First-principles data

r²SCAN, corrected for spin-orbit coupling gives YAu$_{3}$ in Pmmn a ΔE$_{f}$ of -0.8 eV/atom. WC predicts that TiHf$_{2}$B$_{6}$ in P6/mmm has a ΔE$_{f}$ of -1.1 eV/atom. r²SCAN gives Sr$_{2}$CuAuAl$_{4}$ in Amm2 an unscreened free-carrier plasma energy ħω_p of 4.38 eV, a lowest bare plasma energy over all polarisations of 3.80 eV, a first (lowest) plasmon energy of 11.64 eV, a solar absorptance at zero transmittance of 43 %, a visible transmittance T$_{vis}$ at a film thickness of 10 nm of 29 % and an energy width ΔE of the hyperbolic window of 0.00 eV. HSE predicts that cubic In$_{2}$Ge$_{2}$O$_{7}$ has a calculated smallest direct gap of 3.17 eV, a ρ of 7.05 g/cm3 and an energy above the convex hull of competing phases of 30 meV atom⁻¹. As measured, In2Ge2O7 (C2/m) has a band gap of 4.43 eV. r²SCAN predicts that Ca$_{2}$CuN$_{2}$ in I4/mmm has an average interband dielectric loss factor ε″ over the 800–2500 nm band of 7.2. HSE06 with spin–orbit coupling gives holes in SrGaAlS4 in P4/nbm a Seebeck coefficient (1e+18 cm⁻³ doping, 600 K) of 713 uV/K, a Seebeck coefficient (1e+19 cm⁻³ doping, 600 K) of 515 uV/K, a Seebeck coefficient (1e+20 cm⁻³ doping, 600 K) of 317 uV/K and a Seebeck coefficient (1e+21 cm⁻³ doping, 600 K) of 126 uV/K. r²SCAN predicts that Mg(IO$_{3}$)$_{2}$ in P2$_{1}$ has a refractive index n$_{b}$ (E ∥ b) of 1.789, a refractive index for light polarized at θ = 69° from z and φ = 180° from x of 1.883 and a refractive index for light polarized at θ = 21° from z and φ = 0° from x of 1.897. r²SCAN+rVV10 gives La$_{4}$SnP$_{2}$ in Cmcm a V$_{zz}$ at the Sn nucleus of -8.36 ×10²¹ V/m², an asymmetry parameter of the electric field gradient at Sn of 0.25, a V$_{zz}$ at the P nucleus of -0.54 ×10²¹ V/m² and an asymmetry parameter of the electric field gradient at P of 0.06. HSE gives Co4HfV3 in Im-3m a ΔE$_{f}$ of -0.3 eV/atom. r²SCAN gives Sc$_{3}$IrAg in Cmcm a ΔE$_{f}$ of -0.5 eV/atom. HSE06 with spin–orbit coupling gives holes in Sr4Zn3F14 in P-62m (remark: The holes are so heavy that they may hop rather than move in bands, which the calculation assumes) a Seebeck coefficient (1e+18 cm⁻³ doping, 300 K) of 799 uV/K, a Seebeck coefficient (1e+19 cm⁻³ doping, 300 K) of 601 uV/K, a Seebeck coefficient (1e+20 cm⁻³ doping, 300 K) of 403 uV/K and a Seebeck coefficient (1e+21 cm⁻³ doping, 300 K) of 207 uV/K. r²SCAN predicts that Ni$_{3}$Cu$_{2}$ in R$\bar{3}$m has a Ni-3d N(E$_{F}$) per eV per Ni atom of 1.44 and a Cu-3d N(E$_{F}$) per eV per Cu atom of 0.18. r²SCAN predicts that Sc$_{6}$Ti$_{10}$C$_{15}$ in Im$\bar{3}$m (remark: the magnetic order is undecided) has a largest atom-resolved magnetic moment of 0.02 μB, a volume magnetization μ$_{0M}$ of 0.03 T and a spin polarization ratio at the Fermi energy (absolute value) of 10 %. r²SCAN predicts that Au$_{8}$Ga$_{2}$Si in C2/m has an unscreened free-carrier plasma energy ħω_p of 5.43 eV, a lowest bare plasma energy over all polarisations of 5.14 eV, a plasmonic FOM (−Re ε/Im ε) at 633 nm of 0.85, a solar absorptance at zero transmittance of 26 %, a visible transmittance T$_{vis}$ at a film thickness of 10 nm of 19 % and an energy width ΔE of the hyperbolic window of 0.00 eV. r²SCAN gives CdIn$_{2}$GeN$_{4}$ in Pmn2$_{1}$ a magnetization M of 0.0 μB/atom. r²SCAN gives Sc$_{2}$Tl in P6$_{3}$/mmc a Fermi-level density of states of 0.42 per eV per atom. r²SCAN predicts that Mg$_{2}$Ir$_{5}$InSi$_{2}$ in P4/mbm has an imaginary part of the interband dielectric function at 3 eV of 11 and an imaginary part of the interband dielectric function at 5 eV of 6.6. HISS+SOC predicts that Rb$_{3}$AuI$_{2}$ in I4/mmm has an incompressibility of 10 GPa. r²SCAN predicts that gamma-TeO$_{2}$ in P2$_{1}$2$_{1}$2$_{1}$ has a direction-averaged coefficient of linear thermal expansion (CLTE) at 300 K of 16.9 ×10⁻⁶ K⁻¹, a full-QHA average linear expansion coefficient α at 300 K of 19.0 ×10⁻⁶ K⁻¹, a Grüneisen parameter γ at 300 K of 0.65, a thermal pressure slope α$_{V}$·K$_{T}$ at 300 K of 1.3 MPa/K, a volumetric expansion from zero-point vibrations relative to the static lattice of 0.80 % of volume and an equilibrium volume at 300 K of 16.14 Å³/atom. In the lab, it shows a volume of 15.23 Å³/atom (diffraction). In the lab, TeO2 (amorphous) shows a linear thermal expansion coefficient of 17 10⁻⁶/K. In the lab, TeO2 (paratellurite, P41212) shows a Grüneisen parameter of 0.9 (298 K). r²SCAN with spin–orbit coupling predicts that WMoS$_{4}$ in P$\bar{3}$m1 has a spin splitting ΔE$_{VB}$ of 0.00 meV, a spin-splitting parameter α of the valence band of 0.00 eV Å, a spin-splitting energy ΔE (CB) of 0.00 meV and a CB spin-splitting coefficient α of 0.00 eV Å. r²SCAN with spin–orbit coupling gives p-type carriers in Cd$_{2}$Si$_{2}$As$_{3}$P in C2 a (S²σ/τ)_max at T = 300 K of 18 ×10¹⁰ W/(m K² s), a (S²σ/τ)_max at T = 600 K of 45 ×10¹⁰ W/(m K² s) and a (S²σ/τ)_max at T = 900 K of 64 ×10¹⁰ W/(m K² s). Boltzmann equation in r²SCAN+rVV10, with Sr's mass set to 137.3 gives Sr$_{3}$TaAs$_{3}$O in Pnma (temperature: 300, mass of: Sr, mass: 137.3) a directionally averaged κ$_{L}$ at 300 K from the r2SCAN phonon BTE with one element's mass altered of 3.05 W/m·K, a phonon thermal conductivity κ$_{ph}$ in the highest-κ direction at 300 K, from the Boltzmann equation with r2SCAN and a modified mass for one element of 3.67 W/m·K, a lattice thermal conductivity along the least conductive direction at 300 K (BTE, r2SCAN, one element's atomic mass modified) of 2.09 W/m·K, a κ$_{L}$,max/κ$_{L}$,min at 300 K (r²SCAN, BTE, mass of one element modified) of 1.76, a κ$_{lat}$ (avg., isotopically pure, 300 K, r2SCAN-BTE, mass of one element modified) of 3.08 W/m·K and a mean relative phonon linewidth at 300 K (BTE, r2SCAN, one element's mass changed) of 1.15 %. r²SCAN0 predicts that BaTeI in Immm has a calculated band gap of 2.6 eV. r²SCAN gives ZrCoAs$_{2}$ in P4/nmm an elastic tensor component C$_{11}$ of 229 GPa, an elastic tensor component C$_{12}$ of 86.3 GPa, an elastic tensor component C$_{13}$ of 101 GPa, an elastic tensor component C$_{33}$ of 210 GPa, an elastic tensor component C$_{44}$ of 74.8 GPa and an elastic tensor component C$_{66}$ of 78.8 GPa.